DFT results

defect chalcopyrite zinc gallium selenide (#82) by DFT-HSE06 → net magnetic moment 0.00 μB/atom
InGa₇Te₂Se₆ (#156), at 2 GPa by HSE06+D3(BJ) → calculated band gap 0.70 eV
diamond (carbon) by DFT-PBE → bulk modulus 434 GPa; vs expt.: bulk modulus = 420 GPa (diamond, single crystal)
Ca2Co2As2N (C2/m) by DFT-r2SCAN → electrons per atom (filled shells, N 2p) 4.4, band centre from the Fermi level (filled shells, N 2p) -4.70 eV
zirconium aluminum nitride (Zr₄AlN₂) (#194) by DFT-PBEsol → density 6.20 g/cm³, energy above competing phases 67 meV/atom, states at Fermi level 0.62 per eV per atom
Ti4Bi2Sb5As (Amm2), -2.4% biaxial strain in the (010) plane by HSEsol → density of states within about 0.4 eV of the Fermi level 0.257 states/eV per atom, energy relative to the unstrained cell 17.04 meV/atom, mean in-plane stress, positive in tension -5.743 GPa
Tl₄Se₂S (#63) by r2SCAN+rVV10 → calculated band gap 0.00 eV
barium bismuth palladium oxide (Ba₃BiPd₂O₉) (#15) by DFT-r2SCAN (remark: has imaginary modes; may be too low, without LO-TO splitting) → highest phonon frequency 606 cm-1
ReNCl4 (I4) by r2SCAN+rVV10 → elastic constant (C11) 22.4 GPa, elastic constant (C12) 10.6 GPa, elastic constant (C13) 8.5 GPa, elastic constant (C33) 64.9 GPa, elastic constant (C44) 10.6 GPa, elastic constant (C66) 16.6 GPa
monoclinic hafnia (#14), fluorine-lutetium pair (F_O–Lu_Hf) by DFT-r2SCAN → transition level above valence band (0/-1) 4.80 eV
TlScGeSe₃ (#11) by r2SCAN + spin-orbit coupling → valence spin splitting 0.00 meV, valence spin splitting coefficient α 0.00 eV Å, conduction spin splitting 0.00 meV, conduction spin splitting coefficient α 0.00 eV Å
yttrium vanadium germanide (Y₂V₃Ge₄) (#14) by DFT-r2SCAN → formation energy -0.67 eV/atom
Hf-Zr-Sn compound Hf₂ZrSn (#123) by DFT-r2SCAN → absorption of a small sphere in water (400 to 700 nm) 16 μm²/μm³, absorption of a small sphere in water (700 to 1350 nm) 4.4 μm²/μm³
ytterbium rhenium oxide (YbReO₃) (#62) by DFT-r2SCAN → sizes of spin moments (with spin-orbit coupling, Re) 1.05 μB
beta-MoB (Cmcm), +0.5% biaxial strain in the (100) plane by PET-MAD-S 1.6 (machine-learned potential) → volume 10.4 Å³/atom; vs expt.: unstrained MoB (I41/amd): volume = 10.23 Å³/atom (diffraction)
chalcopyrite zinc silicon phosphide (#122), phosphorus antisite on the zinc site (P_Zn) by r2SCAN with HSE06 band edges → unpaired electrons (charge +3) 0.00, unpaired electrons (charge +2) 1, unpaired electrons (charge +1) 0.00, unpaired electrons (charge 0) 1, unpaired electrons (charge -1) 0.00